Computed values

We ran a Pourbaix diagram (r2SCAN, with tabulated energies of ions and oxides) on LaMgSn₂ in I4̄2m, no. 121 (pH: 7) and found that its driving force to decompose in water at pH 7 and 1.23 V is 6.20 eV per atom, its share of its atoms other than O and H that dissolve or leave as gas at pH 7 and 1.23 V is 50 % and its volume of the solids with oxygen that it turns into at pH 7 and 1.23 V, over its own is 0.7.
When InTaO₃ in R3̄, no. 148 (pH: 7) is calculated with a Pourbaix diagram (r2SCAN+rVV10, with tabulated energies of ions and oxides), the driving force to decompose in water at pH 7 and 1.23 V is 0.72 eV per atom, the share of its atoms other than O and H that dissolve or leave as gas at pH 7 and 1.23 V is 0.00 % and the volume of the solids with oxygen that it turns into at pH 7 and 1.23 V, over its own is 0.9.
We ran a Pourbaix diagram (r2SCAN, with tabulated energies of ions and oxides) on Nb₃SiC in Cmcm, no. 63 (pH: 7) and found that its driving force to decompose in water at pH 7 and 1.23 V is 7.46 eV per atom, its share of its atoms other than O and H that dissolve or leave as gas at pH 7 and 1.23 V is 40 % and its volume of the solids with oxygen that it turns into at pH 7 and 1.23 V, over its own is 1.8.